compound & space group & theory & result & experimental value \\
\hline
orthorhombic ordered TiGe$_{1.5}$Si$_{0.5}$ & C222$_1$ & DFT (r2SCAN) & mean linear thermal expansion at 300 K 11.8 ppm/K; mean linear thermal expansion from 300 to 1000 K 12.5 ppm/K; fully quasi harmonic thermal expansion at 300 K 12.5 ppm/K; mean Gruneisen parameter at 300 K 1.74; thermal pressure at 300 K 4.3 MPa/K; zero point swelling 0.56 % of volume & - \\
tetragonal ordered MgTe$_{0.5}$Se$_{0.5}$ & I$\bar{4}$2d & r²SCAN+rVV10 & mean linear thermal expansion at 300 K 5.5 ppm/K; mean linear thermal expansion from 300 to 1000 K 6.3 ppm/K; fully quasi harmonic thermal expansion at 300 K 5.7 ppm/K; mean Gruneisen parameter at 300 K 0.56; thermal pressure at 300 K 0.73 MPa/K; zero point swelling 0.47 % of volume & - \\
delafossite LaCuO2 & R-3m & DFT (r2SCAN) & mean linear thermal expansion at 300 K 3.6 ppm/K; mean linear thermal expansion from 300 to 1000 K 4.6 ppm/K; fully quasi harmonic thermal expansion at 300 K 3.7 ppm/K; mean Gruneisen parameter at 300 K 0.59; thermal pressure at 300 K 1.1 MPa/K; zero point swelling 0.50 % of volume & - \\
BaAgAs & P63/mmc & r²SCAN+rVV10 & mean linear thermal expansion at 300 K 14.4 ppm/K; mean linear thermal expansion from 300 to 1000 K 14.7 ppm/K; fully quasi harmonic thermal expansion at 300 K 15.6 ppm/K; mean Gruneisen parameter at 300 K 1.49; thermal pressure at 300 K 2.2 MPa/K; zero point swelling 0.34 % of volume & - \\
zircon-type LuO$_4$V & - & DFT (r2SCAN) & mean linear thermal expansion at 300 K 3.8 ppm/K; mean linear thermal expansion from 300 to 1000 K 4.8 ppm/K; fully quasi harmonic thermal expansion at 300 K 3.9 ppm/K; mean Gruneisen parameter at 300 K 0.70; thermal pressure at 300 K 1.7 MPa/K; zero point swelling 0.50 % of volume & linear thermal expansion coefficient 6.34 10⁻⁶/K (zircon, 298 to 1273 K, average over axes, high-temperature XRD) \\
Zr3AlC2 MAX phase & P63/mmc & DFT (r2SCAN) & mean linear thermal expansion at 300 K 6.8 ppm/K; mean linear thermal expansion from 300 to 1000 K 7.7 ppm/K; fully quasi harmonic thermal expansion at 300 K 7.1 ppm/K; mean Gruneisen parameter at 300 K 1.43; thermal pressure at 300 K 3.0 MPa/K; zero point swelling 0.48 % of volume & linear thermal expansion coefficient 7.6 10⁻⁶/K (polycrystal, in the basal plane, 298 to 673 K, variable-temperature XRD) \\
tetragonal FeGe$_3$La & I4mm & DFT (r2SCAN) & mean linear thermal expansion at 300 K 13.9 ppm/K; mean linear thermal expansion from 300 to 1000 K 14.4 ppm/K; fully quasi harmonic thermal expansion at 300 K 14.9 ppm/K; electrons part of thermal expansion 0.1 ppm/K; mean Gruneisen parameter at 300 K 1.64; thermal pressure at 300 K 3.4 MPa/K & - \\